{"formula": "SeBr (Aea2, Z = 8, diffraction)", "source": "experimental", "volume of the conventional unit cell": "503.7 Å³, or 31.48 Å³ per atom"}
{"formula": "Mg3Au (P63cm, 24 atoms per cell)", "source": "experimental", "volume of the conventional unit cell": "479 Å³, or 19.96 Å³ per atom"}
{"formula": "K3CrF6 (cubic, Fm-3m, 40 atoms per cell, X-ray powder diffraction)", "source": "experimental", "volume of the conventional unit cell": "622.8 Å³, or 15.57 Å³ per atom"}
{"formula": "Ba8Au6Ge40 (clathrate type I, Pm-3n, 54 atoms per cell, 298 K)", "source": "experimental", "volume of the conventional unit cell": "1259 Å³, or 23.31 Å³ per atom"}
{"formula": "DyNiAl (P-62m, Z = 3, 300 K, X-ray diffraction)", "source": "experimental", "volume of the conventional unit cell": "163.2 Å³, or 18.13 Å³ per atom"}
{"formula": "CeGa2 (C32, P6/mmm, Z = 1)", "source": "experimental", "volume of the conventional unit cell": "69.85 Å³, or 23.28 Å³ per atom"}
{"formula": "KBO2 (R-3c, hexagonal axes, 72 atoms per cell, diffraction)", "source": "experimental", "volume of the conventional unit cell": "1032 Å³, or 14.33 Å³ per atom"}
{"formula": "Rb2U3Te2O14 (P-1, Z = 1, diffraction)", "source": "experimental", "volume of the conventional unit cell": "367.9 Å³, or 17.52 Å³ per atom"}
{"formula": "ZnCo2O4 (spinel, Fd-3m, Z = 8)", "source": "experimental", "volume of the conventional unit cell": "523.6 Å³, or 9.35 Å³ per atom"}
{"formula": "YbGa4 (I4/mmm, 10 atoms per cell, diffraction)", "source": "experimental", "volume of the conventional unit cell": "200.7 Å³, or 20.07 Å³ per atom"}
{"formula": "TlS (TlS II (α-NaFeO2 type), R-3m, hexagonal axes, 12 atoms per cell, polycrystal, 298 K, metastable phase quenched from high pressure, X-ray diffraction)", "source": "experimental", "volume of the conventional unit cell": "293.7 Å³, or 24.47 Å³ per atom"}
{"formula": "TmTe3 (Cmcm, Z = 4, 300 K, diffraction)", "source": "experimental", "volume of the conventional unit cell": "460.6 Å³, or 28.79 Å³ per atom"}